gray As (R-3m): calculated and measured properties

### Bulk modulus
| source | value | notes |
|---|---|---|
| revTPSS, Reuss's bound, as under hydrostatic pressure | 36.7 GPa | calculated |
| DFT (PBE) | 38.35 GPa | calculated |
| vdW-DF-cx | 54.4 GPa | calculated |
| PET-OMAD-S+D3(BJ) (machine-learned potential) | 70.55 GPa | calculated |
| OFR2 | 49.5 GPa | calculated |
| vdW-DF3-opt2, Reuss's bound, as under hydrostatic pressure | 39.5 GPa | calculated |
| PET-OMat-S (machine-learned potential) | 47.11 GPa | calculated |
| MS2 | 50.2 GPa | calculated |
| DFT (PBEsol) | 56.54 GPa | calculated |
| DFT-LDA | 61.7 GPa | calculated |
| SCAN, Reuss's bound, as under hydrostatic pressure | 19.8 GPa | calculated |
| revPBE+D3 | 63.6 GPa | calculated |
| AM05, Reuss's bound, as under hydrostatic pressure | 44.8 GPa | calculated |
| AM05 | 52.1 GPa | calculated |
| expt. | 41.2 GPa | single crystal, single-crystal X-ray diffraction in helium at room temperature |
| expt. | 63.1 GPa | 298 K |
| expt. | 59 GPa | - |

### Heat capacity at 300 K
| source | value | notes |
|---|---|---|
| PET-OMAD-S (machine-learned potential) | 24.55 J/(K mol As) | calculated |
| DFT (PBEsol) | 24.01 J/(K mol As) | calculated |
| expt. | 24.64 J/(mol K) | heat capacity, α (grey), 298.15 K |
| expt. | 5.9 cal/(mol K) | heat capacity, α grey, 298 K |
| expt. | 25.5 J/(mol K) | heat capacity, 273 to 373 K, mean over range |

### Grüneisen parameter at 300 K
| source | value | notes |
|---|---|---|
| DFT (PBEsol) | 0.951 | calculated |
| PET-OMAD-S (machine-learned potential) | 1.599 | calculated |
| expt. | 1.44 | thermodynamic |
| expt. | 1.5 | single crystal, 283 K, from measured thermal expansion |